DFT results

Gd2OS2 [Pnma] by an estimate of Ce³⁺'s light (PBEsol ΔSCF and a learned potential's force constants) -> estimated Stokes shift of the Ce³⁺ emission 0.33 eV, estimated spectral width of each of the two luminescence bands of trivalent cerium at room temperature 227 meV
BaCaGeO4 [Pnma] by an estimate of Ce³⁺'s light (PBEsol ΔSCF and a learned potential's force constants) -> estimated Stokes shift of the Ce³⁺ emission 0.36 eV, estimated spectral width of each of the two luminescence bands of trivalent cerium at room temperature 251 meV
KYSiS4 [P21] by an estimate of Ce³⁺'s light (PBEsol ΔSCF and a learned potential's force constants) -> estimated Stokes shift of the Ce³⁺ emission 0.28 eV, estimated spectral width of each of the two luminescence bands of trivalent cerium at room temperature 211 meV